compound & symmetry & system & method & result & lab value \\
\hline
TaAu$_3$ & Fm$\bar{3}$m & - & PW91 & average DOS within approximately ±0.4 eV of the Fermi level 0.418 states/eV per atom & - \\
SrPt$_3$P & P4/nmm & - & phonons alone in PBEsol, at 300 K & electronic mean free path ℓ at T = 300 K 4.0 nm & - \\
SrBr2 & Pnma & - & r2SCAN & formation energy per atom -2.42 eV/atom & SrBr2 (P4/n): formation enthalpy = -716.4 kJ/mol, or -2.475 eV/atom (298 K) \\
stishovite (SiO2) & P42/mnm & (100) surface, 6.3 Å film & HSEsol & computed E$_g$ (direct) 6.600 eV & bulk SiO2 (P42/mnm): optical gap = 8.75 eV (single crystal, 290 K, optical absorption threshold) \\
Mn$_2$As & P4/nmm & double counting: fixed, kelvin: 600 & PBEsol+DMFT at 600 K with a fixed double counting, paramagnetic & energy gap from paramagnetic DMFT 0.0 eV; largest long-time local moment (z component, paramagnetic DMFT) 3.7 Bohr magnetons; largest DMFT instantaneous local moment m$_{inst}$ along the spin quantisation axis 3.82 Bohr magnetons & - \\
AcRu$_2$In$_2$B & P4/mmm & - & PBEsol & formation energy per atom -0.34 eV/atom & - \\
VFeSi & Pnma & - & r2SCAN & largest site-resolved magnetic moment 2.28 Bohr magnetons; magnetic polarization J 0.00 T; absolute value of the spin polarization at E$_F$ 0.0 %; energetic preference for ferromagnetism over the lowest-lying alternative ordering -34 meV per magnetic atom & - \\
LaMgIr & P-62m & - & r2SCAN & formation energy per atom -0.65 eV/atom & - \\